Compound, Space group, System, lab value, Functional, Remark, Result
PtSi3Sr, I4mm, at p = 5 GPa, PtSi3Sr (I4mm) at ambient pressure: a = 4.313 Å (X-ray powder diffraction), r2SCAN meta-GGA, -, cell parameter a 4.255 angstrom; c 9.791 angstrom; calculated density 6.875 g/cm3; ⟨dNN⟩ 2.560 angstrom; avg. 1NN shell distance (Si site) 2.480 angstrom
Mo7V, P4/mmm, -, -, r2SCAN meta-GGA, -, distance between nearest molybdenum atoms 2.70 angstrom; closest V–Mo contact distance 2.70 angstrom
MgPt3Sc2, P4/mmm, -, -, r2SCAN meta-GGA, -, imaginary part of the dielectric constant due to interband transitions at 3 eV 4.9; imaginary part of the dielectric constant due to interband transitions at 5 eV 13
inverse spinel zinc orthostannate, Imma, Zn_i center, -, r²SCAN with HSE06 band edges, further charges may be stable, transition level ε(2+/+) measured from the VBM 2.71 eV; transition level ε(2+/+) measured down from the CBM 0.11 eV; transition level ε(+/0) measured from the VBM 2.79 eV; transition level ε(+/0) measured down from the CBM 0.03 eV
Mn3O8Sn, P6_3mc, -, -, r²SCAN+U, -, bulk elastic modulus 144 GPa
CuF5Zn, P2_1/c, -, -, r2SCAN meta-GGA, -, stiffness coefficient c44 24.2 GPa; stiffness coefficient c55 29.7 GPa; stiffness coefficient c66 15.8 GPa; stiffness coefficient c15 4.8 GPa; stiffness coefficient c25 19.4 GPa; stiffness coefficient c35 -9.7 GPa
O8P2SrZr, P-1, Sr_Zr center, -, r²SCAN with HSE06 band edges, further charges may be stable, zero-phonon line energy E_ZPL for capture of an electron by the defect with charge -1 3.85 eV; reorganization energy for electron capture by the q = -1 defect 1.48 eV; avg. phonon energy (e⁻ capture at q = -1) 76 meV; lower-bound Huang-Rhys factor for capture of an electron by the defect with charge -1 19.4; classical ΔEb for nonradiative electron capture at charge -1 0.96 eV; peak emission energy Eem for electron capture at charge -1 (if radiative) 2.38 eV
AuLaP2Zn, P3m1, -, -, r2SCAN meta-GGA, elastically unstable, calculated density 7.38 g/cm3
RhY3, Pnma, -, -, r2SCAN meta-GGA, elastically unstable, calculated density 5.63 g/cm3
AgBr6CuTl2, P2_1/c, -, -, r²SCAN+U+rVV10, -, average QTAIM charge of Tl 0.74 e; average QTAIM charge of Ag 0.64 e; average QTAIM charge of Cu 0.72 e; average QTAIM charge of Br -0.47 e
Ga4MgO7, C2/c, -, -, r2SCAN meta-GGA, -, average on-site force constant of Mg 167 N/m; average on-site force constant of Ga 375 N/m; average on-site force constant of O 264 N/m
AuScSi(0001) slab, P-6m2, "Au-terminated, with Si beneath and, on the other side, Sc-terminated, with Au beneath", -, r2SCAN meta-GGA, -, mean surface excess energy per unit area 1.40 J m-2; mean direction-averaged surface stress (tensile positive) -0.7 N/m
"MgF2(110) on a PbS(110) substrate, fit 3", -, -, -, r²SCAN+rVV10 with HSE06 band edges, -, Ev(MgF2) - Ev(PbS) -6.42 eV; Ec(MgF2) - Ec(PbS) 2.77 eV
Ba5Sb3, P63/mcm, -, -, r²SCAN+rVV10, -, ⟨ωph⟩ 76 cm⁻¹; Debye temperature from the mean phonon frequency 146 K; widest phononic band gap 0 cm⁻¹; ZPVE 14.1 meV atom⁻¹; constant-volume specific heat capacity at 298 K 0.187 kJ/(kg K)
AgCuCdSiSe4, I-4, +3.6% uniaxial strain along [110], -, DD-r²SCANH, -, calculated electronic band gap 1.3 eV
Ir2Mg2RhSnY3, Amm2, -, -, r2SCAN meta-GGA, -, density of electronic states at εF 0.59 per eV per atom